BIn2Ir2 [Immm] | r2SCAN | elastic constant C11: 268 GPa | elastic constant C12: 94.7 GPa | elastic constant C13: 131 GPa | elastic constant C22: 324 GPa | elastic constant C23: 89.1 GPa | elastic constant C33: 258 GPa
CaGa2Ge [Pnma] | r2SCAN | reflectance trough wavelength: 420 nm | dip reflectivity R_dip: 55 %
AsBiOSr4 [I4mm] | r2SCAN's bands fitted to HSE06's (with spin-orbit coupling) | HSE06+SOC band gap of the bands used: 1.22 eV
L12 CrPt3 [Pm-3m] | HSE06 | magnetic moment: 0.66 Bohr magnetons per atom; vs expt.: net moment 0.63 μB/atom (from the magnetisation, on an annealed alloy)
C12H22N4O2 [Fdd2] | r2SCAN+rVV10 | calculated band-gap energy: 3.03 eV
EuO6RhSr3(10-11) surface [R-3c], Sr termination above O, from the bulk band edges | r2SCAN | surface ionisation energy: 3.13 eV
TlSnVI6 [P312] | r2SCAN+U+rVV10 shifted to the HSE06 gap | calculated energy difference ΔE (absorption onset minus band gap): 0.19 eV | lowest photon energy with direct absorption coefficient α_dir ≥ 10 μm⁻¹: 0.80 eV | α at 589 nm (direct transitions only): 2.9 per μm | ideal solar cell efficiency for a 0.5 μm thick absorber with direct absorption only: 14.8 %
Ba4Br2Si3 [P21/c] | r2SCAN+rVV10 | elastic constant C11: 58.9 GPa | elastic constant C12: 19.1 GPa | elastic constant C13: 22.8 GPa | elastic constant C22: 53.8 GPa | elastic constant C23: 26.2 GPa | elastic constant C33: 61.6 GPa
CoCuNiO4 [Imma] | r2SCAN+U | spin polarization at E_F: -100 %
Mo9Se11 [P63/m] | r2SCAN | ρ × λ (worst axis): 168 ×10⁻¹⁶ Ω m²
LaO9Ta3 [Pnma], at 300 K | r2SCAN | constant-volume volumetric heat capacity ρc_v: 2.58 MJ/(m³ K) | cubic anharmonicity of the forces at classical thermal amplitudes as a percentage of the harmonic term: 13
CdF6Te [R-3] | r2SCAN | effective mass of electrons: 0.88 mₑ
Hf2N2S [P-3m1], interstitial S, in the growth that favours it most | r2SCAN with HSE06 band edges (remark: further charges may be stable) | energy of formation for net charge 0 with the electron chemical potential at the VBM: 4.24 eV
EuMg5 [P6/mmm] | SevenNet-l3i5 (machine-learned potential) | cell volume per atom: 27.0 Å3/atom; vs expt.: EuMg5 (P63/mmc): volume 28.07 Å³/atom (diffraction)
CaHg2Mg2 [I4/mmm] | AM05 | enthalpy of formation: -0.35 eV atom⁻¹
tolbachite (copper(II) chloride), two-dimensional (2D) nanosheet, 2 layers | rev-vdW-DF2 | energy of cleavage: 0.22 J/m^2
GaO3Si [P-31m], temperature: 300 | PBEsol | largest eigenvalue of the κ_l tensor at 300 K (Peierls–Boltzmann equation, DFT-PBEsol): 45.15 W/mK | average lattice thermal conductivity of the isotopically pure crystal at 300 K (BTE, PBEsol): 39.54 W/mK | τ_4ph⁻¹/τ_tot⁻¹ of heat-carrying modes (300 K, BTE, PBEsol): 3.0 % | Λ_50 (PBEsol phonon BTE, 300 K): 272.9 nm | lattice thermal conductivity along the a axis at 300 K from the Boltzmann transport equation with the PBEsol functional: 45.15 W/mK | κ_ph,b (300 K, PBEsol BTE): 45.15 W/mK
IrLa2O7Rb2 [R-3c] | r2SCAN | effective mass of electrons: 10.00 mₑ
C16H20FNO2 [P1] | r2SCAN+rVV10 | effective mass of electrons: 8.80 mₑ
CoFeMoPt [P4/nmm], 1 + 1 superlattice | PBEsol | magnetic moment: 0.91 Bohr magnetons per atom
Co2CuTi3, (110) surface slab, about 8 Å thick, with Ir for the outermost Co | PBEsol | density of states N(E) averaged over approximately E_F ± 0.2 eV: 1.026 states/eV per atom | spin polarization near the Fermi level: 7.55 %
FeRh2Sn [I4/mmm] | HSE06 (remark: not the ground state) | cell volume per atom: 15.0 Å3/atom
STeZn2 [Cm], at 600 K | r2SCAN | lattice heat conductivity: 4.7 W/mK | isotopically pure lattice thermal conductivity: 4.8 W/mK | lattice thermal conductivity of a polycrystal with 100 nm grains: 2.7 W/mK | lattice contribution to the thermal diffusivity: 2.7 mm²/s | constant-volume volumetric heat capacity ρc_v: 1.72 MJ/(m³ K) | anharmonic phonon line width in % of frequency (heat-capacity-weighted average): 4.1
titanium dioxide-B | TASK | calculated band-gap energy: 3.71 eV; vs expt.: band gap 3.0 eV (TiO2 (B), n-type)
BaGe4Pd4 [I4/m] | r2SCAN | DOS(E_F): 0.31 per eV per atom
terbium niobate [C2/c] | r2SCAN | phonon cutoff frequency: 843 cm-1 | highest long-wavelength LO phonon frequency ω_LO: 843 cm-1 | phonon band center: 362 cm-1 | Debye temperature from the mean lattice vibrational frequency: 695 K | largest gap in the phonon spectrum: 43 cm-1 | ZPE: 67.3 meV/atom
Cu2La2O2STe [P4mm], vacancy on the O sublattice | r2SCAN with HSE06 band edges (remark: further charges may be stable) | free-to-bound emission linewidth at 300 K (hole capture in charge state 0): 0.29 eV
thallium tetrachloroaurate [C2/c] | r2SCAN+rVV10 | electric field gradient V_zz at Tl: 3.56 ×10²¹ V/m² | η of the EFG at Tl: 0.39
As2BaNi2O8 [R-3] | r2SCAN | elastic shear modulus: 45 GPa | Young's modulus: 111 GPa
AgFe(CO3)2 [R-3], at 300 K | r2SCAN+U | frequency ω at which the normalized cumulative κ_L of 100 nm grains reaches 50%: 70 cm-1 | frequency ω at which the normalized cumulative κ_L of 100 nm grains reaches 90%: 205 cm-1
Rh3ScY2 [P4/mmm] | r2SCAN | reflectance trough wavelength: 450 nm | dip reflectivity R_dip: 30 %
InIrLi2 [F-43m] | PBEsol + SOC | TCR at 300 K: 0.37 % per K | electrical resistivity at 77 K: 1.7 μΩ cm | ρ_wire (8 nm, 300 K, best of three axes): 26 μΩ cm | current-weighted electron mean free path at 300 K: 13 nm | Drude relaxation time at 300 K: 16 fs | κ_e (Wiedemann–Franz, 300 K): 79 W/mK